First-principles data

[PBEsol] lithium niobate-type MgTiO3: largest longitudinal piezoelectric stress coefficient = 2.93 C/m², largest longitudinal piezoelectric strain coefficient = 20.3 pC/N, largest longitudinal piezoelectric voltage coefficient = 72.8 mV m/N, largest piezoelectric shear coefficient = 40.5 pC/N, hydrostatic piezoelectric coefficient = 7.1 pC/N, largest coupling of a longitudinal thickness vibration = 14.6 %
[EAM (force field)] gamma TiAl, at 10 gigapascals: lowest optical phonon at the zone centre (negative if imaginary) = 213.7 cm⁻¹
[r²SCAN+rVV10] monoclinic SiAs in C2/m: density = 3.74 g/cm³, energy above competing phases = -35 meV/atom, cohesive energy = 4.05 eV/atom; vs experiment: density = 3.76 g/cm³
[PBEsol] hcp Sc, at 4 gigapascals (remark: without LO-TO splitting): highest zone-center phonon frequency = 259 cm-1; vs experiment: Sc (P63/mmc) at ambient pressure: highest zone-centre phonon = 230.5 cm⁻¹ (inelastic neutron scattering)
[Pollmann-Büttner model on r²SCAN, with the ions' screening] tetragonal NaInS2 in I-42d: binding energy of the direct exciton with the ions' screening = 0.0946 eV, radius of the direct exciton with the ions' screening = 11.3 Å
[r2SCAN] δ-WN in P-6m2: bulk modulus = 402 GPa; vs experiment: bulk modulus = 342 GPa (powder, hydrostatic volume compression)
[HSE06] cubic NaSrSb in F-43m: calculated least direct gap = 2.30 eV
[HSE06] (100)-oriented tetragonal SnSi2Ge3 surface in I-4m2, 4.1 Å slab, dangling bonds saturated with H: surface electron affinity = 2.91 eV
[r2SCAN] tetragonal CrNbO4 in I-4m2, N_O center (next to 1 Cr and 2 Nb), x_N = 5%: lattice constant a = 3.876 Å, lattice constant c = 9.533 Å, mean distance from the doped site to its 3 nearest neighbours = 1.935 Å, change in volume per atom = -0.475 %
[r2SCAN] Sr3ZnTa2O9 in P4/mmm: density = 6.94 g/cm³, energy above competing phases = 62 meV/atom, cohesive energy = 6.26 eV/atom, states at Fermi level = 0.05 per eV per atom
[r²SCAN+rVV10] anti-CdCl2-type Cs2O in R-3m, (10-17) surface: surface energy = 0.20 J/m2
[r2SCAN] Cs3AcF6 in R-3: net magnetic moment = 0.00 μB/atom